Computed values

With PBEsol+DMFT, we obtain for Al$_2$SiTi (I4/mmm, no. 139) an electronic specific heat coefficient of 5.280 mJ/(mol K²).
Calculations on the (001) CoCr surface (Pmma, no. 51) (film thickness 12.9 Å) with PBEsol+DMFT yield an electronic specific heat coefficient of 7.780 mJ/(mol K²).
With PBEsol+DMFT, we obtain for ScBiRu2O6 (C2/m) an electronic specific heat coefficient of 20.74 mJ/(mol K²).
Calculations on Ge$_3$RhSr (I4mm, no. 107) (under 5 GPa) with PBEsol+DMFT yield an electronic specific heat coefficient of 3.865 mJ/(mol K²).
With PBEsol+DMFT, we obtain for C$_6$CrSi$_4$Zr (Pmm2, no. 25) (-3% [001] uniaxial strain) an electronic specific heat coefficient of 14.39 mJ/(mol K²).
Calculations on Ni$_4$PtTi (F-43m, no. 216) (under 10 GPa) with PBEsol+DMFT yield an electronic specific heat coefficient of 20.232 mJ/(mol K²).
With PBEsol+DMFT, we obtain for As$_2$LaNi$_2$ (P-3m1, no. 164) (using the SrNi$_2$As$_2$ cell parameters) an electronic specific heat coefficient of 9.505 mJ/(mol K²).
Calculations on AuTi$_2$ (I4/mmm, no. 139) with PBEsol+DMFT yield an electronic specific heat coefficient of 3.306 mJ/(mol K²).
With PBEsol+DMFT, we obtain for CoFe$_7$ (Fm-3m, no. 225) an electronic specific heat coefficient of 61.672 mJ/(mol K²).
Calculations on MoGa (Cmcm) with PBEsol+DMFT yield an electronic specific heat coefficient of 4.408 mJ/(mol K²).
Calculations on NbPd$_{10}$V (C2/m, no. 12) with PBEsol+DMFT yield an electronic specific heat coefficient of 50.50 mJ/(mol K²).
Calculations on TaNbCN (P-1) with PBEsol+DMFT yield an electronic specific heat coefficient of 3.208 mJ/(mol K²).
Calculations on CuRhScZr (F-43m, no. 216) with PBEsol+DMFT yield an electronic specific heat coefficient of 6.912 mJ/(mol K²).
With PBEsol+DMFT, we obtain for a slab model of the (010) surface of GaNi$_2$P (with a thickness of about 8 Å, orientation given in the ordered crystal's own axes) an electronic specific heat coefficient of 6.996 mJ/(mol K²).
Experiment gives NbB2 (P6/mmm) a Sommerfeld coefficient of 2.22 mJ/(mol K²) (roughly, below 10 K, by relaxation calorimetry, on a polycrystal). Calculations on hexagonal niobium diboride (NbB2) with PBEsol+DMFT yield an electronic specific heat coefficient of 2.616 mJ/(mol K²).
With PBEsol+DMFT, we obtain for CCrN$_2$V$_2$ (Fmmm, no. 69) (under biaxial strain of +1% in the (001) plane, other dimensions fixed) an electronic specific heat coefficient of 22.038 mJ/(mol K²).
With PBEsol+DMFT, we obtain for AlPd$_3$ (R-3m, no. 166) an electronic specific heat coefficient of 6.060 mJ/(mol K²).
Calculations on MnSi$_2$ (manganese disilicide) (P4/mmm, no. 123) with PBEsol+DMFT yield an electronic specific heat coefficient of 11.313 mJ/(mol K²).
With PBEsol+DMFT, we obtain for the (100) FeIr$_2$ surface (C2/m, no. 12) (film thickness 4.7 Å) (remark: not the ground state) an electronic specific heat coefficient of 27.390 mJ/(mol K²).
With PBEsol+DMFT, we obtain for a slab model of the (001) surface of Ag$_2$Co$_2$Cu (~11 Å thick, indexed on the ordered crystal's axes, outermost Ag replaced by Ni) an electronic specific heat coefficient of 133.00 mJ/(mol K²).
Calculations on Co$_4$Ir$_3$ (Immm, no. 71) (under 6 GPa) with PBEsol+DMFT yield an electronic specific heat coefficient of 50.554 mJ/(mol K²).
With PBEsol+DMFT, we obtain for CoIrSi (P4/nmm, no. 129) an electronic specific heat coefficient of 10.107 mJ/(mol K²).
With PBEsol+DMFT, we obtain for the (001) C$_2$Hf$_2$Ti surface (C2/m, no. 12) (film thickness 5.9 Å) an electronic specific heat coefficient of 6.535 mJ/(mol K²).
With PBEsol+DMFT, we obtain for Ni$_3$PSr$_4$ (Pmm2, no. 25) an electronic specific heat coefficient of 13.232 mJ/(mol K²).